Simulation summary

Within r2SCAN+rVV10, Ca2PuBr6 (R-3) is found to have an absolute value of the spin moment μ_S at the Pu site (SOC included) of 5.38 Bohr magnetons and a total m_s (with SOC) of 5.87 μB per formula unit.
orthorhombic InMgYSe3 (No. 63) was studied in r2SCAN+rVV10, where its energy above the convex hull equals 111 meV atom⁻¹, its cohesive energy equals 4.22 eV atom⁻¹ and its mass density equals 4.74 g/cc.
Within r2SCAN+rVV10, the (112) facet of tetragonal Bi7AgO8Cl8 (No. 99) is found to have a specific surface energy of 0.6 J/m2.
Within r2SCAN+D3(BJ), trigonal CdGeTeO6 (No. 162) ((0001) biaxial strain, ε = -1%) is found to have a unit-cell parameter a of 5.111 Å, a lattice parameter c of 9.743 Å, a mass density of 6.158 g/cc, an average nearest-neighbor distance ⟨d_NN⟩ of 1.944 Å, a shortest Ge–X distance (X in the first shell) of 1.902 Å and a maximum first-shell bond length around germanium of 1.902 Å.
trigonal TlAlS2O8 (No. 164) was studied in DFT (r2SCAN), where its mass density equals 4.06 g/cc.
Within DFT (r2SCAN), orthorhombic Pd4LaAs2 (No. 65) is found to have an ε_2 at 0.5 eV excluding the intraband (Drude) term of 41, an ε_2 at 0.75 eV excluding the intraband (Drude) term of 33, an ε_2 at 1 eV excluding the intraband (Drude) term of 27, an ε_2 at 1.25 eV excluding the intraband (Drude) term of 20, an ε_2 at 1.5 eV excluding the intraband (Drude) term of 17 and an ε_2 at 2 eV excluding the intraband (Drude) term of 15.
Within r2SCAN+U, trigonal CoCaSrF6 (No. 163) is found to have a Pugh's ratio B/G of 2.73, a longitudinal sound velocity of 5.21 km/s, a sound velocity v_T (shear mode) of 2.58 km/s, a v_m of 2.90 km/s, a Debye temperature T_D of 346 K and a κ_ph,min of 0.93 W/m-K.
KNdSiS4 (P21) was studied in r2SCAN+rVV10 and r2SCAN, where its maximum longitudinal piezoelectric coefficient e_33* equals 0.64 C/m², its maximum longitudinal piezoelectric strain coefficient equals 11.2 pC/N, its largest shear component of the piezoelectric strain tensor equals 12.9 pC/N, its absolute hydrostatic piezoelectric constant d_h equals 7.4 pC/N, its maximum longitudinal piezoelectric voltage coefficient equals 103 mV m/N and its max. thickness-mode k² equals 6.3 %.
Within DFT (r2SCAN), rhombohedral InScSeS (No. 160) is found to have an in-plane (ab) electron effective mass of 0.54 m_e and an electron effective mass along [001] of 0.55 m_e.
Within r2SCAN+rVV10, triclinic PdAs2F12 (No. 2) is found to have a c_v at 298 K of 0.598 J g⁻¹ K⁻¹.
Within rVV10, monoclinic Pt2Ta2HfS10 (No. 12) ((100) biaxial strain, ε = -0.75%) (remark: without LO-TO splitting) is found to have a highest-frequency Γ mode without LO–TO splitting of 358 cm-1.
The B-Al pair (BN–AlB) in h-BN (No. 194) was studied in hybrid DFT (HSE06) (remark: Al_B–B_N(+4) may not be converged), where its total spin moment for q = +4 equals 0 Bohr magnetons.
orthorhombic C3H8ON2 (No. 18) was studied in r2SCAN+rVV10, where its V/N equals 8 Å3/atom. As measured, it has a volume of 8.77 Å³/atom (150 K, diffraction).
Zn2TiMoN4 (I4/mmm) was studied in DFT (r2SCAN) (remark: the magnetic order is undecided), where its largest atom-resolved magnetic moment equals 0.48 Bohr magnetons, its saturation magnetization equals 0.10 T, its magnitude of the spin polarisation of the Fermi-level density of states equals 20 % and its energy advantage of parallel spin alignment over the best alternative arrangement equals 1 meV per magnetic atom.
rhombohedral Na3CoN6O12 (No. 148) was studied in r2SCAN+U, where its phonon cut-off frequency ν_max equals 1545 cm-1, its highest long-wavelength LO phonon frequency ω_LO equals 1545 cm-1, its average phonon wavenumber equals 517 cm-1, its Debye temperature Θ_D based on the mean phonon frequency ⟨ω⟩ equals 992 K, its largest gap in the vibrational density of states (VDOS) equals 476 cm-1 and its zero-point energy equals 96.1 meV atom⁻¹.
MgAu(SeO3)2 (C2/m) was studied in DFT (r2SCAN) (remark: without LO-TO splitting), where its highest-frequency Γ mode without LO–TO splitting equals 925 cm-1.
Within hybrid DFT (HSE06), rhombohedral BaSr2P2O8 (No. 166) is found to have an electronic dielectric constant of 2.94, a refractive index n of 1.72, a refractive index anisotropy (Δn) of 0.002, an optical reflectivity at photon energies below E_g of 0.070 and an electronic part of the polarisability (α_el) of 16.3 Å³ per formula unit.
hexagonal TlPdSm (No. 189) was studied in DFT (r2SCAN), where its average atomic basin volume of samarium from Bader analysis equals 19.2 Å3, its average atomic basin volume of palladium from Bader analysis equals 23.4 Å3 and its average atomic basin volume of thallium from Bader analysis equals 26.0 Å3.
Within DFT (r2SCAN), tetragonal Ir4Tm5Si10 (No. 127) is found to have a N(E_F) with SOC of 0.36 per eV per atom.
cubic Cr3Nb3C (No. 227) was studied in DFT (r2SCAN), where its ε_2 at 3 eV excluding the intraband (Drude) term equals 21 and its ε_2 at 5 eV excluding the intraband (Drude) term equals 10.
hexagonal Al3ZnY3Si2 (No. 189) was studied in DFT (r2SCAN), where its principal component of the electric field gradient at the yttrium site equals 3.48 ×10²¹ V/m², its asymmetry parameter of the electric field gradient at Y equals 0.20, its principal component of the electric field gradient at the zinc site equals -1.90 ×10²¹ V/m², its asymmetry parameter of the electric field gradient at Zn equals 0.00, its absolute value of eQV_zz/h at the zinc nucleus equals 5.61 MHz and its highest-frequency Zn NQR line equals 1.68 MHz.
Within DFT (r2SCAN), monoclinic Gd5O10Te2Cl3 (No. 12) is found to have a magnetization M of 0.0 Bohr magnetons per atom.
CmIO5 (C2/c) was studied in DFT (r2SCAN), where its energy above the convex hull equals 24 meV atom⁻¹, its cohesive energy equals 4.22 eV atom⁻¹, its mass density equals 7.39 g/cc, its total magnetic moment equals 0.00 μB per formula unit and its heat of formation with spin-orbit effects included equals -1.444 eV atom⁻¹.
Within r2SCAN+SOC, tetragonal RhCr5 (No. 123) is found to have a magnetization due to electron spin of 0.47 T.